crystal; symmetry; system; measured; theory; remark; result
SrAg2S2; P-3m1; -; -; r2SCAN; -; "Pugh's ratio B/G 2.38; longitudinal acoustic velocity 4.15 km s⁻¹; vt 2.16 km s⁻¹; mean acoustic wave velocity 2.41 km s⁻¹; TD 255 K; minimal lattice thermal conductivity (k_min) 0.59 W/(m·K)"
Ge–Sb–Se glass (31 at.% Ge, 7 at.% Sb and 62 at.% Se); -; -; -; r2SCAN+rVV10; a learned potential made the glass; volumetric mass density 4.41 g/cm3
Li3Ba2HgSb4; P-4m2; 121Sb Mössbauer spectrum; -; r2SCAN+rVV10; -; average Mössbauer isomer shift (IS) referenced to InSb 0.02 mm/s
SrCaN4; C2; under 4 GPa; -; HSE06; -; calculated energy band gap 0.00 eV
ZrRuSi; P21/m; -; ZrRuSi (P-62m): volume 15.78 Å³/atom (diffraction); PBEsol; doubtful: it relaxed to a cell whose proportions differ from the given one's by over 8%; volume 15.9 Å^3/atom
Sb2GeO5; Cmc21; -; -; PBEsol; -; ε(0) 34.2
Sb2S2Se; R-3m; under biaxial strain of -0.75% in the (0001) plane; -; r2SCAN+rVV10; -; ⟨σ∥⟩ (tension positive) -0.838 GPa
Cs3TlMo2O8; P-3m1; -; -; r2SCAN; -; volume 22.3 Å^3/atom